First-principles data

When La2PdCdSb2O2 (P-4m2) is calculated with hybrid DFT (HSE06), the calculated band gap is 0.0 eV.
When trigonal C5MoNb2W2 (No. 156) is calculated with hybrid DFT (HSE06), the calculated band gap is 0.0 eV.
We ran hybrid DFT (HSE06) on rhombohedral Bi3K3S8U (No. 166) and found that its calculated band gap is 2.2 eV.
We ran optB88-vdW on trigonal CdTe6Zn5 (No. 156) and found that its calculated band gap is 0.8 eV.
We ran DFT (r2SCAN) on hexagonal N2SiTi3 (No. 194) and found that its calculated band gap is 0.0 eV.
We ran DFT (PBEsol) on tetragonal BaCuGa3(1 0 0) surface (No. 107) (4.4 Å film) and found that its calculated band gap is 0.0 eV.
We ran HSE06+D3(BJ) on triclinic Al2CdCl8Zn (No. 1) and found that its calculated band gap is 4.1 eV.
When monoclinic BaO12Ti6 (No. 12) is calculated with hybrid DFT (HSE06), the calculated band gap is 1.2 eV.
As measured, unstrained Li2O (Fm-3m) has a band gap of 8.0 eV (single crystal). We ran DFT-LDA on antifluorite Li2O (+1.6% uniaxial strain along [110]) and found that its calculated band gap is 4.9 eV.
When orthorhombic Al3GaSb4 (No. 31) is calculated with HSE06+D3, the calculated band gap is 1.4 eV.
When YBi3O2S4 (Cm) is calculated with hybrid DFT (HSE06), the calculated band gap is 2.2 eV.
When tetragonal Cl4FInK2 (No. 123) is calculated with hybrid DFT (HSE06), the calculated band gap is 4.9 eV.
When tetragonal CdMgTe2 (No. 115) is calculated with hybrid DFT (HSE06), the calculated band gap is 2.4 eV.
When rhombohedral As4CdIn4S (No. 160) (start: HSE06) is calculated with GW (G0W0 from HSE06), the calculated band gap is 0.6 eV.
When trigonal BaCaGa4O8 (No. 162) is calculated with HSEsol, the calculated band gap is 4.6 eV.
When cubic As4Si3 (No. 215) is calculated with hybrid DFT (HSE06), the calculated band gap is 0.9 eV.
When C16H20Cl2CuN8O6 (P-1) is calculated with hybrid DFT (HSE06), the calculated band gap is 3.5 eV.
When Cs3SrPb2F9 (P-3m1) is calculated with hybrid DFT (HSE06), the calculated band gap is 5.3 eV.
When LiB6O9F (Pna21) is calculated with hybrid DFT (HSE06), the calculated band gap is 8.4 eV.
When Nb2Pt3 (Immm) is calculated with DFT (PBEsol), the calculated band gap is 0.0 eV.
We ran vdW-DF2 on rhombohedral Al2As4In3Sb (No. 160) and found that its calculated band gap is 0.0 eV.
We ran HLE17 on monoclinic C6Cl2N4S2 (No. 14) (at 6 GPa) and found that its calculated band gap is 0.9 eV.
Experimentally, CdCr2S4 (Fd-3m) has an optical gap of 1.57 eV (optical absorption edge at room temperature). When spinel CdCr2S4 (Fd-3m) (on the r2SCAN structure) is calculated with PBEsol+DMFT at 600 K, paramagnetic, the calculated band gap is 1.6 eV.
When monoclinic S6UY3 (No. 11) is calculated with hybrid DFT (HSE06), the calculated band gap is 0.2 eV.
We ran an optimally tuned hybrid with spin-orbit coupling on rhombohedral CsF6Sb (No. 148) and found that its calculated band gap is 11.0 eV.
We ran hybrid DFT (HSE06) on KCuFeCl5 (C2/c) and found that its calculated band gap is 0.9 eV.
We ran hybrid DFT (HSE06) on C14H20CoCuN4O12 (P-1) and found that its calculated band gap is 2.5 eV.
We ran GFN1-xTB (tight binding) on orthorhombic B3NP2 (No. 44) (+1.5% uniaxial strain along [010]) and found that its calculated band gap is 2.0 eV.
When orthorhombic CrNaO8U2 (No. 65) is calculated with hybrid DFT (HSE06), the calculated band gap is 3.0 eV.
We ran BLYP on monoclinic Pb5Se6 (No. 12) and found that its calculated band gap is 0.0 eV.
We ran DFT (r2SCAN) on triclinic CuF2LiNaO (No. 2) and found that its calculated band gap is 0.2 eV.
When orthorhombic YF3 (Pnma) is calculated with r2SCAN+rVV10, the calculated band gap is 8.7 eV.